Computed values

formula  symmetry  case  functional  remark  result  measured
ZrFe4Au  F-43m  -  r²SCAN  -  magnetisation 1.26 T; spin polarisation at Fermi level 7 %  -
orthorhombic ordered Hf<sub>0.5</sub>Ti<sub>0.5</sub>O<sub>2</sub>  Cmmm  -  HSE06  -  formation energy -3.45 eV/atom  HfTiO4 (orthorhombic alpha-PbO2 type, disordered, Pbcn): formation enthalpy -2034 kJ/mol (powder, 298 K, oxide-melt solution calorimetry with tabulated oxide enthalpies)
rhombohedral Na<sub>8</sub>SF<sub>6</sub>  R-3  -  r²SCAN+D4  -  calculated smallest direct gap 3.523 eV  -
tetragonal scandium iron cobalt phosphide ScFeCoP<sub>2</sub>  I-4m2  -  r²SCAN  -  mean interband ε2 from 800 to 2500 nm 31  -
monoclinic potassium platinum phosphide K<sub>3</sub>PtP<sub>2</sub>  C2/c  -  r²SCAN+rVV10  -  mean Bader charge (K) 0.76 e; mean Bader charge (Pt) -0.89 e; mean Bader charge (P) -0.69 e  -
monoclinic radium uranium oxide Ra<sub>3</sub>UO<sub>6</sub>  P2<sub>1</sub>/c  -  r²SCAN  -  energy above hull 0.0 meV/atom; cohesive energy 5.86 eV/atom; density 8.50 g/cm³; formation energy with spin-orbit coupling -3.200 eV/atom  -
orthorhombic zinc vanadium nitride Zn<sub>2</sub>VN<sub>3</sub>  Cmc2<sub>1</sub>  -  r²SCAN  -  electron mass (along c) 0.69 m_e; electron mass (along a) 0.91 m_e; electron mass (along b) 1.1 m_e  -
amorphous HfO2  -  Si on O's site, mean over sites  HSE06  this method missed its lab check; a learned potential made the glass  vertical level above valence band (charge 0 to -1) 5.42 eV; vertical level below conduction band (charge 0 to -1) 0.21 eV; vertical level above valence band (charge -1 to 0) 3.15 eV; vertical level below conduction band (charge -1 to 0) 2.50 eV; vertical level above valence band (charge -1 to -2) 5.12 eV; vertical level below conduction band (charge -1 to -2) 0.56 eV  -
monoclinic silver mercury indium selenide AgHg<sub>2</sub>InSe<sub>4</sub>  Cm  -  r²SCAN+rVV10  -  formation energy -0.35 eV/atom  -
orthorhombic strontium zirconium oxide SrZrO<sub>3</sub>  Pnma  -  r²SCANh  -  calculated least direct gap 5.18 eV  -
Sr4TlSb3O  I4/mcm  -  r²SCAN+rVV10  -  colour CIELAB (L*) 67; colour CIELAB (a*) 7; colour CIELAB (b*) 2; colour CIELAB (C*) 7  -
orthorhombic barium silver tin selenide BaAg<sub>2</sub>SnSe<sub>4</sub>  I222  -  HSE06  -  calculated band gap 0.87 eV  band gap 1.42 eV (298 K, diffuse reflectance)
monoclinic intermetallic Ti<sub>4</sub>Ta<sub>2</sub>In  C2/m  -  r²SCAN  -  nearest neighbours (Ti–Ta) 2.80 Å; nearest neighbours (Ti–Ti) 2.82 Å; nearest neighbours (In–In) 2.87 Å  -
YFe2B2C  I4/mmm  -  r²SCAN  -  formation energy -0.37 eV/atom  -
triclinic ScRbHBP<sub>2</sub>O<sub>9</sub>  P-1  -  r²SCAN  -  magnetic moment 0.00 μB/atom  -
monoclinic barium lanthanum gold selenide BaLaAuSe<sub>3</sub>  P2<sub>1</sub>/m  -  r²SCAN+rVV10  -  electron mass (along b) 0.37 m_e; electron mass (at 4° from a) 0.40 m_e; electron mass (at 4° from the normal to the ab plane) 1.3 m_e  -